First-principles data

We ran r²SCAN with HSE06 band edges on a Li dopant on a Sr site in SrCu2O4 [I41/a, no. 88] (chemical potential limit: equilibrium with host decomposition phases) and found that its formation energy with Fermi level at valence band top (charge +1) is 2.12 eV and its formation energy with Fermi level at valence band top (charge -1) is 3.90 eV.
When Ta3MoN2 [P3m1, no. 156] is calculated with HSE06, the density of states within about 0.2 eV of the Fermi level is 0.400 states/eV per atom.
When Mn2CoPd9 [I4/mmm] (I4/mmm order with 56% unlike pairs) is calculated with SevenNet-0 (machine-learned potential), the formation energy is -0.12 eV/atom.
We ran PBEsol on RuCo3Ni [R3m, no. 160] and found that its net magnetic moment is 0.99 μB/atom.
When Ba3GeS5 [Pnma, no. 62] is calculated with r²SCAN+rVV10, the bulk over shear modulus is 1.96, the longitudinal sound speed is 4.14 km/s, the transverse sound speed is 2.28 km/s, the mean sound speed is 2.54 km/s, the Debye temperature is 251 K and the minimum lattice thermal conductivity is 0.53 W/(m K).
We ran HSE06 with spin–orbit coupling on conduction electrons in B2 HfOs and found that its Seebeck coefficient at 600 K (doping 1e+18 per cm³) is 12 μV/K, its Seebeck coefficient at 600 K (doping 1e+19 per cm³) is 12 μV/K, its Seebeck coefficient at 600 K (doping 1e+20 per cm³) is 12 μV/K and its Seebeck coefficient at 600 K (doping 1e+21 per cm³) is 6 μV/K.
When ordered Hf0.75Ti0.25Bi [Pmmn, no. 59] is calculated with r²SCAN+rVV10, the states at Fermi level with spin-orbit coupling is 0.56 per eV per atom.
When an In2Se3-tet/WSe2 van der Waals heterostructure is calculated with r²SCAN+rVV10 with HSE06 band edges (remark: this method failed a lab check: barrier for holes), the hole barrier from the lower sheet into the upper is 0.236 eV.
When Cs2Ag2PaTe4 [C222, no. 21] is calculated with r²SCAN+rVV10, the volume is 38.2 Å³/atom.
When TiAu2 (101) [I4/mmm, no. 139] (15.8 Å thick layer) is calculated with PBEsol, the surface energy is 2.14 J/m2.
When MoBr3 [P63/mcm] (at 300 K) is calculated with r²SCAN+U+rVV10, the median speed (heat carriers along the worst direction) is 0.87 km/s and the median lifetime (heat carriers along the worst direction) is 7.6 ps.
When SrPtGe3 [I4mm, no. 107] is calculated with r2SCAN, the phonon energy below which half of the resistivity at 77 K lies is 12 meV.
We ran r2SCAN on ThFe2Ge2 [I4/mmm, no. 139] and found that its mean Bader basin volume (Th) is 22.4 Å³, its mean Bader basin volume (Fe) is 13.5 Å³ and its mean Bader basin volume (Ge) is 19.4 Å³.
We ran r²SCAN with HSE06 band edges on a Tb contact to β-Ga2O3 (100) (remark: this method failed its lab check; 4f levels left out) and found that its electron barrier is 0.18 eV and its hole barrier is 4.01 eV.
When Ba2Ag15Ga2 [R-3m, no. 166] is calculated with r2SCAN, the absorption of a small sphere in water (400 to 700 nm) is 32 μm²/μm³ and the absorption of a small sphere in water (700 to 1350 nm) is 3.1 μm²/μm³.
We ran r²SCAN+rVV10 and r²SCAN on Ga2GeTe [I-42d, no. 122] and found that its strongest infrared line is 163 cm-1, its strongest infrared line's intensity is 124 km/mol, its total infrared intensity is 524 km/mol and its highest polar longitudinal frequency is 299 cm-1.
We ran r²SCAN+rVV10 on a film of LaRh (010) on BaS3 (100) and found that its shortest distance across is 2.28 Å and its interface dipole is -1.47 eV.
When Ruddlesden-Popper bilayer calcium ruthenate is calculated with r2SCAN (remark: the magnetic order is undecided), the largest atomic moment is 1.13 μB, the magnetisation is 0.32 T, the size of the spin polarisation at Fermi level is 100 % and the lead of parallel spins over the best other order is 0.0 meV per magnetic atom. Measurements on it find an ordered moment of 1.8 μB (orthorhombic double-layered perovskite, AF-b phase, single crystal, for Ru, 3.5 K, magnetic neutron diffraction).
We ran r2SCAN on SrPd2GeSb [P4/nmm, no. 129] and found that its interband ε2 (3 eV) is 3.8 and its interband ε2 (5 eV) is 7.2.
We ran r²SCAN+U on NaLiWCl6 [P-31c, no. 163] and found that its electron mass (in the ab plane) is 9.1 m_e and its electron mass (along c) is 3.5 m_e.
When Ag5Zn2Al2 [P-1] is calculated with r2SCAN, the mean Bader basin volume (Ag) is 19.0 Å³, the mean Bader basin volume (Zn) is 14.3 Å³ and the mean Bader basin volume (Al) is 12.0 Å³.
When Hf2S (dihafnium sulfide) [P63/mmc, no. 194] is calculated with r2SCAN, the absorption of a small sphere in water (400 to 700 nm) is 15 μm²/μm³ and the absorption of a small sphere in water (700 to 1350 nm) is 3.9 μm²/μm³.
We ran r2SCAN on ScIrGa [Pnma] and found that its colour CIELAB (L*) is 77, its colour CIELAB (a*) is 1, its colour CIELAB (b*) is -1 and its colour CIELAB (C*) is 1.
When AgAuZnSiTe4 [I-4, no. 82] is calculated with HSE06, the formation energy is -0.23 eV/atom.
When GaTi3N2 [P63/mmc, no. 194] is calculated with a learned potential, quasi-harmonic to first order, on a structure that the potential relaxed and DFT didn't, the mean linear thermal expansion at 300 K by a learned potential is 7.6 10⁻⁶/K, the mean linear thermal expansion from 300 to 1000 K by a learned potential is 8.9 10⁻⁶/K, the mean Grüneisen parameter at 300 K by a learned potential is 1.56, the thermal pressure coefficient at 300 K by a learned potential is 4.30 MPa/K, the thermal expansion along a at 300 K by a learned potential is 8.0 10⁻⁶/K and the thermal expansion along b at 300 K by a learned potential is 8.0 10⁻⁶/K.
We ran LDA on Hf2CuCo3 [P63/mmc, no. 194] (remark: doubtful) and found that its formation energy is -0.35 eV/atom.
When Ca3HfZr2N6 (512) [C2/m, no. 12] (terminated by CaZrN2 (out of Ca3HfZr2N6) over Ca2HfZrN4 (out of Ca3HfZr2N6) and Ca3HfZr2N6, from the bulk band edges) is calculated with HSE06, the surface electron affinity is 2.47 eV.
We ran PBEsol on PbGe2Te3 [Cm, no. 8] (+2% (001) biaxial strain, out-of-plane dimension fixed) (remark: doubtful) and found that its mean electronic relative permittivity is 36.10 and its long-wavelength refractive index (mean over directions) is 6.008.
We ran r²SCAN+rVV10 on C30H28N2NiS4 [P-1] and found that its mean electron effective mass is 39.00 m_e.
We ran r²SCAN+D3(BJ) on C4H12F2CuN20 [P4nc, no. 104] and found that its net magnetic moment is 0.03 μB/atom.
When ordered RhGe0.75Si0.25 [Pm, no. 6] is calculated with r2SCAN, the field gradient Vzz (Si) is -3.31 ×10²¹ V/m² and the field gradient's asymmetry (Si) is 0.21.
We ran r2SCAN on ZrCrMn [Imma, no. 74] and found that its elastic constant (C11) is 216 GPa, its elastic constant (C12) is 15.0 GPa, its elastic constant (C13) is 43.9 GPa, its elastic constant (C22) is 223 GPa, its elastic constant (C23) is 44.0 GPa and its elastic constant (C33) is 131 GPa.